First-principles data

crystal	symmetry	system	theory	result	experiment
SrCa3Se4	Cmmm	at 600 K	r2SCAN+rVV10	a-axis phonon thermal conductivity κph 4.7 W/(m K); lattice thermal conductivity κl in the b direction 4.2 W/(m K); phonon thermal conductivity parallel to c 5.1 W/(m K)	-
Ca2CoTeO6	P21/c	at 300 K	r2SCAN+U	κ_lat 5.1 W/(m K); κL (isotopically pure) 5.1 W/(m K); polycrystalline lattice thermal conductivity (100 nm grain size) 3.8 W/(m K); lattice thermal diffusivity (D_lat) 1.9 mm²/s; constant-volume heat capacity 2.74 MJ/(m³ K); anharmonic phonon line width in % of frequency (heat-capacity-weighted average) 2.1	-
Ba6SnNb4O18	R-3m	at 300 K	r2SCAN meta-GGA	κ_lat 2.9 W/(m K); κL (isotopically pure) 2.9 W/(m K); polycrystalline lattice thermal conductivity (100 nm grain size) 2.2 W/(m K); lattice thermal diffusivity (D_lat) 1.2 mm²/s; constant-volume heat capacity 2.34 MJ/(m³ K); anharmonic phonon line width in % of frequency (heat-capacity-weighted average) 2.3	-
magnesium antimonate	P4_2/mnm	T/K = 600	r2SCAN meta-GGA	a-axis phonon thermal conductivity κph 12 W/(m K); lattice thermal conductivity κl in the b direction 12 W/(m K); phonon thermal conductivity parallel to c 14 W/(m K)	-
SrCa2As2	P-3m1	T/K = 600	r2SCAN+rVV10	κ_lat 1.8 W/(m K); κL (isotopically pure) 1.8 W/(m K); polycrystalline lattice thermal conductivity (100 nm grain size) 1.4 W/(m K); lattice thermal diffusivity (D_lat) 1.3 mm²/s; constant-volume heat capacity 1.36 MJ/(m³ K); anharmonic phonon line width in % of frequency (heat-capacity-weighted average) 3.4	-
Na2MgSiO4	Pna2_1	T/K = 300	r2SCAN meta-GGA	lattice thermal conductivity κl in the b direction 1.5 W/(m K); phonon thermal conductivity parallel to c 2.4 W/(m K)	-
Ba3MgNb2O9	P-3m1	at 300 K	r2SCAN meta-GGA	a-axis phonon thermal conductivity κph 5.3 W/(m K); lattice thermal conductivity κl in the b direction 5.3 W/(m K); phonon thermal conductivity parallel to c 4.8 W/(m K)	-
lithium selenate	R-3	T/K = 300	r2SCAN meta-GGA	a-axis phonon thermal conductivity κph 3.5 W/(m K); lattice thermal conductivity κl in the b direction 3.5 W/(m K); phonon thermal conductivity parallel to c 5.6 W/(m K)	-
BaSiTeO6	P312	T/K = 600	r2SCAN meta-GGA	κ_lat 4.2 W/(m K); κL (isotopically pure) 4.2 W/(m K); polycrystalline lattice thermal conductivity (100 nm grain size) 3.4 W/(m K); lattice thermal diffusivity (D_lat) 1.6 mm²/s; constant-volume heat capacity 2.67 MJ/(m³ K); anharmonic phonon line width in % of frequency (heat-capacity-weighted average) 2.3	-
KCdSb	P4/nmm	T/K = 300	r2SCAN+rVV10	κ_lat 1.7 W/(m K); κL (isotopically pure) 1.7 W/(m K); polycrystalline lattice thermal conductivity (100 nm grain size) 1.3 W/(m K); lattice thermal diffusivity (D_lat) 1.3 mm²/s; constant-volume heat capacity 1.29 MJ/(m³ K); anharmonic phonon line width in % of frequency (heat-capacity-weighted average) 2.7	thermal conductivity 0.82 W/(m K) (polycrystal, 300 K, less the electrons' part)
Rb3InS3	C2/m	T/K = 300	r2SCAN+rVV10	a-axis phonon thermal conductivity κph 0.81 W/(m K); lattice thermal conductivity κl in the b direction 0.56 W/(m K); phonon thermal conductivity parallel to c 0.71 W/(m K)	-
MnPtS4	C2/m	T/K = 300	r2SCAN+rVV10	a-axis phonon thermal conductivity κph 11 W/(m K); lattice thermal conductivity κl in the b direction 74 W/(m K); phonon thermal conductivity parallel to c 39 W/(m K)	-
Y5Mo2O12	Pmn21	at 300 K	r2SCAN+U	a-axis phonon thermal conductivity κph 4.6 W/(m K); lattice thermal conductivity κl in the b direction 4.5 W/(m K); phonon thermal conductivity parallel to c 3.5 W/(m K)	-
Ca3CuIrO6	C2/c	T/K = 300	r2SCAN meta-GGA	a-axis phonon thermal conductivity κph 3.6 W/(m K); lattice thermal conductivity κl in the b direction 2.1 W/(m K); phonon thermal conductivity parallel to c 3.6 W/(m K)	-
2H-molybdenum diselenide	-	T/K = 300	r2SCAN+rVV10	a-axis phonon thermal conductivity κph 49 W/(m K); lattice thermal conductivity κl in the b direction 49 W/(m K); phonon thermal conductivity parallel to c 3.1 W/(m K)	thermal conductivity 30 W/(m K) (in the basal plane, 295 K, frequency-domain magneto-optical Kerr effect), thermal conductivity 2.5 W/(m K) (along c, 295 K, time-domain thermoreflectance)
AgScTe2O8	Cmmm	at 600 K	r2SCAN meta-GGA	a-axis phonon thermal conductivity κph 3.5 W/(m K); lattice thermal conductivity κl in the b direction 1.8 W/(m K); phonon thermal conductivity parallel to c 4.1 W/(m K)	-
YIn2AlS6	C2/c	at 600 K	r2SCAN+rVV10	a-axis phonon thermal conductivity κph 0.87 W/(m K); lattice thermal conductivity κl in the b direction 0.78 W/(m K); phonon thermal conductivity parallel to c 0.96 W/(m K)	-
BaVO2(AsO4)	P2_1/c	T/K = 300	r2SCAN meta-GGA	a-axis phonon thermal conductivity κph 1.2 W/(m K); lattice thermal conductivity κl in the b direction 1.7 W/(m K); phonon thermal conductivity parallel to c 2.1 W/(m K)	-
chalcopyrite zinc germanium arsenide	-	T/K = 300	r2SCAN meta-GGA	κ_lat 20 W/(m K); κL (isotopically pure) 20 W/(m K); polycrystalline lattice thermal conductivity (100 nm grain size) 7.9 W/(m K); lattice thermal diffusivity (D_lat) 11 mm²/s; constant-volume heat capacity 1.72 MJ/(m³ K); anharmonic phonon line width in % of frequency (heat-capacity-weighted average) 0.69	thermal conductivity 11 W/(m K) (300 K)
pyrochlore samarium stannate	-	T/K = 600	r2SCAN meta-GGA	κ_lat 2.7 W/(m K); κL (isotopically pure) 2.7 W/(m K); polycrystalline lattice thermal conductivity (100 nm grain size) 2.0 W/(m K); lattice thermal diffusivity (D_lat) 0.91 mm²/s; constant-volume heat capacity 2.92 MJ/(m³ K); anharmonic phonon line width in % of frequency (heat-capacity-weighted average) 6.4	-
ZrNF	P21/c	at 300 K	r2SCAN meta-GGA	a-axis phonon thermal conductivity κph 4.6 W/(m K); lattice thermal conductivity κl in the b direction 7.5 W/(m K); phonon thermal conductivity parallel to c 9.1 W/(m K)	-
La2YAgS5	Cmc21	at 300 K	r2SCAN meta-GGA	κ_lat 0.74 W/(m K); κL (isotopically pure) 0.74 W/(m K); polycrystalline lattice thermal conductivity (100 nm grain size) 0.71 W/(m K); lattice thermal diffusivity (D_lat) 0.44 mm²/s; constant-volume heat capacity 1.68 MJ/(m³ K); anharmonic phonon line width in % of frequency (heat-capacity-weighted average) 7.4	-
olivine-type NaGdGeO4	-	T/K = 300	r2SCAN meta-GGA	a-axis phonon thermal conductivity κph 3.1 W/(m K); lattice thermal conductivity κl in the b direction 4.8 W/(m K); phonon thermal conductivity parallel to c 3.6 W/(m K)	-
SrCaFe(PO4)2	P-1	at 600 K	r2SCAN+U	κ_lat 1.4 W/(m K); κL (isotopically pure) 1.4 W/(m K); polycrystalline lattice thermal conductivity (100 nm grain size) 1.3 W/(m K); lattice thermal diffusivity (D_lat) 0.47 mm²/s; constant-volume heat capacity 2.88 MJ/(m³ K); anharmonic phonon line width in % of frequency (heat-capacity-weighted average) 6.1	-
LaFeN2	P3_121	T/K = 600	r2SCAN meta-GGA	κ_lat 3.8 W/(m K); κL (isotopically pure) 3.8 W/(m K); polycrystalline lattice thermal conductivity (100 nm grain size) 2.5 W/(m K); lattice thermal diffusivity (D_lat) 1.4 mm²/s; constant-volume heat capacity 2.64 MJ/(m³ K); anharmonic phonon line width in % of frequency (heat-capacity-weighted average) 3.0	-
calcio-olivine (dicalcium silicate)	-	T/K = 600	r2SCAN meta-GGA	a-axis phonon thermal conductivity κph 2.8 W/(m K); lattice thermal conductivity κl in the b direction 4.2 W/(m K); phonon thermal conductivity parallel to c 4.6 W/(m K)	-
BaNi(SeO4)2	R-3	T/K = 600	r2SCAN+U	κ_lat 1.5 W/(m K); κL (isotopically pure) 1.5 W/(m K); polycrystalline lattice thermal conductivity (100 nm grain size) 1.3 W/(m K); lattice thermal diffusivity (D_lat) 0.53 mm²/s; constant-volume heat capacity 2.77 MJ/(m³ K); anharmonic phonon line width in % of frequency (heat-capacity-weighted average) 5.1	-
GaAlO3	Pna21	at 300 K	r2SCAN meta-GGA	a-axis phonon thermal conductivity κph 4.8 W/(m K); lattice thermal conductivity κl in the b direction 4.0 W/(m K); phonon thermal conductivity parallel to c 4.3 W/(m K)	-
Ti3Pt4Sb4	I-42m	T/K = 600	r2SCAN meta-GGA	κ_lat 6.1 W/(m K); κL (isotopically pure) 6.1 W/(m K); polycrystalline lattice thermal conductivity (100 nm grain size) 3.5 W/(m K); lattice thermal diffusivity (D_lat) 3.2 mm²/s; constant-volume heat capacity 1.91 MJ/(m³ K); anharmonic phonon line width in % of frequency (heat-capacity-weighted average) 0.98	-
Cs2Ag2ZrTe4	C222	at 300 K	r2SCAN+rVV10	a-axis phonon thermal conductivity κph 0.74 W/(m K); lattice thermal conductivity κl in the b direction 0.56 W/(m K); phonon thermal conductivity parallel to c 0.73 W/(m K)	-
Ca2SiSe4	Ama2	T/K = 300	r2SCAN+rVV10	a-axis phonon thermal conductivity κph 0.49 W/(m K); lattice thermal conductivity κl in the b direction 0.51 W/(m K); phonon thermal conductivity parallel to c 0.59 W/(m K)	-
K3LiSi4	Pnma	T/K = 300	r2SCAN meta-GGA	κ_lat 0.57 W/(m K); κL (isotopically pure) 0.58 W/(m K); polycrystalline lattice thermal conductivity (100 nm grain size) 0.52 W/(m K); lattice thermal diffusivity (D_lat) 0.43 mm²/s; constant-volume heat capacity 1.32 MJ/(m³ K); anharmonic phonon line width in % of frequency (heat-capacity-weighted average) 4.9	-